Computed values

Crystal  Space group  Case  Functional  Remark  Result  lab value
NaSe2Yb  R-3m, #166  -  r2SCAN  -  second-order elastic constant C11 82.9 GPa; second-order elastic constant C12 22.8 GPa; second-order elastic constant C13 25.1 GPa; second-order elastic constant C33 55.1 GPa; second-order elastic constant C44 23.1 GPa; second-order elastic constant C14 7.7 GPa  -
Fe9ScZr2  R-3m, #166  -  r2SCAN  -  free-carrier plasma frequency 3.09 eV; Fermi velocity vF (rms) 3.19 ×10⁵ m/s; product of electrical resistivity ρ and carrier mean free path λ 17.9 ×10⁻¹⁶ Ω m²; min. plasma freq. 2.33 eV; ωp,max 3.41 eV; ρλ product along the best axis 14.8 ×10⁻¹⁶ Ω m²  -
LaIr2/InGaP2(001) interface  -  -  r2SCAN  -  interface energy per unit area -0.19 J/m2  -
C9H8N12O8  P-1  -  r2SCAN+rVV10  -  energy above the convex hull 575 meV/atom; atomisation energy per atom 4.60 eV/atom; volumetric mass density 1.83 g cm⁻³  -
AsLaOTa  P4/nmm, #129  -  r2SCAN  -  reflectivity for light of wavelength 450 nm 42 %; reflectivity for light of wavelength 550 nm 35 %; reflectivity for light of wavelength 633 nm 34 %; reflectivity for light of wavelength 650 nm 34 %  -
hexagonal chromium disilicide  -  Cr and Si on each other's sites, charge: 0  r2SCAN  -  swap energy ΔE_swap for two nearby atoms 5.15 eV  -
Al2GeO6Sr  C2/c, #15  vacant O site, frac. coords [0.14, 0.21, 0.7], Wyckoff symbol 8f  r2SCAN with HSE06 band edges  further charges may be stable  (2+/0) charge transition level above the VBM 2.96 eV; (2+/0) charge transition level below the CBM 2.65 eV  -
orthorhombic Ge5Y3  -  (101) surface, outermost layer half a layer of Ge, subsurface 2 Ge  r2SCAN  -  workfunction 3.89 eV  -
half-Heusler PdSbYb  -  -  SevenNet-l3i5 (machine-learned potential)  -  mean atomic volume 24.3 A^3/atom  volume 22.42 Å³/atom (diffraction)
tetragonal tungsten bronze CeK2Nb5O15  -  -  r2SCAN+U shifted to the HSE06 gap  -  computed absorption onset energy minus bandgap 0.76 eV; direct absorption edge (α = 10 μm⁻¹) 4.74 eV; linear absorption coefficient (direct transitions, 589 nm) 0.34 per μm; photovoltaic efficiency limit of a 0.5 μm film from direct optical transitions 8.8 %  -
GaIrTi2  F-43m, #216  -  r2SCAN  -  net spin moment μS from a spin-orbit calculation 2.02 μB per formula unit  -
CuInTiZn  Pmmm, #47  -  r2SCAN  -  K0 109 GPa  -
DyAg(C2O4)(SO4)·H2O  C2/m, #12  -  r2SCAN+rVV10  -  zz component of the Ag electric-field-gradient tensor in its principal axis system 9.43 ×10²¹ V/m²; ηQ(Ag) 0.75; zz component of the S electric-field-gradient tensor in its principal axis system -1.60 ×10²¹ V/m²; ηQ(S) 0.15; magnitude of CQ(S) 2.68 MHz; frequency of the uppermost S NQR line 1.35 MHz  -
CuGa2PdY  I-4m2, #119  -  r2SCAN  -  Re εr at 633 nm wavelength -9.9; optical dielectric constant (imaginary part, 633 nm) 5.4  -
N3Sr2W  P-1, #2  holes  r2SCAN + SOC  The undoped crystal's own electrons and holes change the coefficient by 10 μV/K or more up to 10¹⁹ per cm³ at 900 K, and the second set's often at heavier doping and lower temperature too. Those values, of which some even have their sign reversed, hang on the gap, and on giving electrons and holes the same relaxation time. r2SCAN usually makes a gap too narrow. HSE06 gives these bands a gap of 1.71 eV  Seebeck coefficient S at room temperature and doping concentration 1e+18 cm⁻³ 728 uV/K; Seebeck coefficient S at room temperature and doping concentration 1e+19 cm⁻³ 529 uV/K; Seebeck coefficient S at room temperature and doping concentration 1e+20 cm⁻³ 332 uV/K; Seebeck coefficient S at room temperature and doping concentration 1e+21 cm⁻³ 138 uV/K  -
Ge3Sc5  P6_3/mcm, #193  +2.4% uniaxial deformation along [1-100], cell otherwise fixed  r2SCAN  -  density of states within about 0.4 eV of the Fermi energy 0.603 states/eV per atom; total energy per atom referenced to zero strain 7.264 meV/atom; uniaxial stress σ (positive in tension) 4.663 GPa  -